According to DFT-r2SCAN, Ni3RhZn in P2_1/m has a net moment of 0.47 μB/atom.
According to HSEsol, LiCaBiMoO6 in Pna2_1 has a net moment of 0.00 μB/atom.
At the r2SCAN+rVV10 level, Cs2MgCrS4 in Fddd shows a net moment of 0.00 μB/atom.
According to DFT-r2SCAN, CeZr4S8 in R-3m has a net moment of 0.00 μB/atom.
At the DFT-r2SCAN level, Cu3Co6Se8 in R-3m shows a net moment of 0.00 μB/atom.
At the vdW-DF-cx level, MnFeSe2 in P-4m2 shows a net moment of 0.75 μB/atom.
According to LDA+SOC, Cs2MoI3Br3 in P-3m1 has a net moment of 0.22 μB/atom.
According to DFT-r2SCAN, K2FeC4O4 in Fddd has a net moment of 0.00 μB/atom.
According to DFT-r2SCAN, Si4C4HF in P3m1 has a net moment of 0.00 μB/atom.
At the DFT-r2SCAN level, a Mn2ZnC(11-20) slab in R-3m (d_slab = 8.4 Å) shows a net moment of 1.42 μB/atom.
According to v2-sregTM, MnRhCoGe in F-43m (under uniaxial strain of +2% in the [111] direction) has a net moment of 1.25 μB/atom. Measurements on MnRhCoGe (LiMgPdSn-type (Y-type) cubic Heusler, F-43m) find a saturation moment per atom of 1.225 μB (5 K, vibrating sample magnetometry up to 50 kOe).
At the r2SCANh level, Mg17CdZn18Se18S18 in P3m1 shows a net moment of 0.00 μB/atom.
At the r2SCAN0 level, AlSnF5 in P2_12_12_1 shows a net moment of 0.00 μB/atom.
At the AM05 level, Sr2FeAuO6 in R-3 (remark: not the ground state) shows a net moment of 0.36 μB/atom.
According to MN15-L, L12 TiCo3 in Pm-3m ((111)-plane biaxial strain: -3.6%) (remark: doubtful) has a net moment of 0.68 μB/atom.
According to r2SCAN+rVV10, GeS2 in Pnma has a net moment of 0.00 μB/atom.
At the DFT-r2SCAN level, La6Mg2Ag in C2/m shows a net moment of 0.00 μB/atom.
According to r2SCAN+U, Ni5SiO8 in C2/m has a net moment of 0.00 μB/atom.
At the DFT-r2SCAN level, V2CrGe6 in C222 shows a net moment of 0.22 μB/atom.
According to DFT-PBEsol, Fe5Ni6Ga in C2/m has a net moment of 1.29 μB/atom.
According to DFT-HSE06, Zr2NbO2N3 in Cmcm has a net moment of 0.00 μB/atom.
According to DFT-r2SCAN, Sc5Hf2Ta3Os10 in R-3m has a net moment of 0.00 μB/atom.
At the DFT-PBEsol level, the (110) surface of Cs2LiFeCl6 in Fm-3m (14.1 Å film) (remark: not the ground state) shows a net moment of 0.50 μB/atom.
According to DFT-PBEsol, the (110) surface of Fe7Co in Fmmm (9.9 Å film) (remark: doubtful) has a net moment of 0.80 μB/atom.